orthorhombic CaLiAs [Pnma]; DFT (r2SCAN); lattice thermal conductivity along a at 300 K by the Boltzmann equation in r2SCAN: 5.64 W/(m K); lattice thermal conductivity along b at 300 K by the Boltzmann equation in r2SCAN: 6.21 W/(m K); lattice thermal conductivity along c at 300 K by the Boltzmann equation in r2SCAN: 4.04 W/(m K); free path beyond which half of the heat is carried at 300 K by the Boltzmann equation in r2SCAN: 24.2 nm; mean lattice thermal conductivity with one isotope of each element at 300 K by the Boltzmann equation in r2SCAN: 5.35 W/(m K); share of the heat-carrying phonons' scattering that is by four-phonon collisions at 300 K by the Boltzmann equation in r2SCAN: 11.0 %
rhombohedral ZrPbO₃ [R3̄]; DFT (r2SCAN); volume: 17.2 Å³ per atom; vs experimental value: ZrPbO3 (Pbam): volume = 14.27 Å³/atom (100 K, diffraction)
Ba3CaP2Br2 [Cm]; r2SCAN + spin-orbit coupling; valence spin splitting: 10 meV; valence spin splitting coefficient α: 0.06 eV Å; conduction spin splitting: 0.00 meV
cubic AlF₃ [Im3̄], T = 600 K; DFT (r2SCAN); frequency below which heat is carried in 100 nm grains (50%): 204 cm-1; frequency below which heat is carried in 100 nm grains (90%): 491 cm-1
Ca5In2Sn [I4/mcm]; DFT (r2SCAN); electrons per atom (filled shells, In 5s): 1.5; band centre from the Fermi level (filled shells, In 5s): -5.35 eV; electrons per atom (filled shells, In 5p): 3.3; band centre from the Fermi level (filled shells, In 5p): -1.28 eV; electrons per atom (filled shells, Sn 5s): 1.7; band centre from the Fermi level (filled shells, Sn 5s): -6.95 eV
monoclinic Ac₃TlO₃ [C2/m]; r2SCAN+rVV10; nearest neighbours (Ac–O): 2.39 Å; nearest neighbours (Tl–Tl): 3.50 Å
monoclinic Pt₂GeBi₃ [Pm]; r2SCAN+rVV10; interband ε2 (3 eV): 17; interband ε2 (5 eV): 7.2
Nd2CdGe2 [P4/mbm]; DFT (r2SCAN); electrons per atom (filled shells, Nd 5d): 2.3; band centre from the Fermi level (filled shells, Nd 5d): -2.05 eV; electrons per atom (filled shells, Cd 4d): 9.9; band centre from the Fermi level (filled shells, Cd 4d): -9.02 eV; electrons per atom (filled shells, Ge 4s): 1.4; band centre from the Fermi level (filled shells, Ge 4s): -8.56 eV
CuGeO3 [R-3], at 600 K; DFT (r2SCAN); frequency below which heat is carried (50%): 46 cm-1; frequency below which heat is carried (90%): 208 cm-1
monoclinic SnGeSe₄ [C2]; PET-OMat-S (machine-learned potential) (remark: without LO-TO splitting); highest zone-center phonon: 269 cm⁻¹
Bi₂Se₃O₁₀(100) (C2/c)/La₄Ti₃O₁₂(101̄4) (R3̄) stack; r2SCAN+rVV10 with HSE06 band edges; valence offset (film less substrate): -0.723 eV; conduction offset (film less substrate): -0.527 eV
rhombohedral BiCd₂SbO₆ [R3̄], in the Zn₂BiSbO₆ lattice; r2SCAN+D3(BJ); lowest optical phonon at the zone centre (negative if imaginary): 76.30 cm⁻¹; mean electronic relative permittivity: 4.734; long-wavelength refractive index (mean over directions): 2.176; birefringence (extraordinary less ordinary index): 0.088
L12 Ni₃Pt [Pm3̄m]; DFT (LDA); volume: 11.3 Å³ per atom
bixbyite In2O3 [Ia-3], Hf on In's site next to Zn on In's site; hybrid DFT (HSE06) (remark: the host may rearrange around Zn_In(+1)); binding energy (positive if they attract) (Fermi level at the host's own trapped hole's level): -0.35 eV
amorphous Zn62Al38 oxide; r2SCAN+rVV10 (remark: a learned potential made the glass); Cahill-Pohl minimum thermal conductivity at 300 K: 1.1 W/(m K); Cahill-Pohl minimum thermal conductivity at high temperature: 1.2 W/(m K); longitudinal speed of sound: 5.70 km/s; transverse speed of sound: 2.89 km/s
BaₓSr₁₋ₓMoO₄ (x = 0.25) [I4₁/a], configurationally random alloy; hybrid DFT (HSE06); theoretical band gap with spin-orbit coupling: 5.33 eV; theoretical gap bowing: 0.03 eV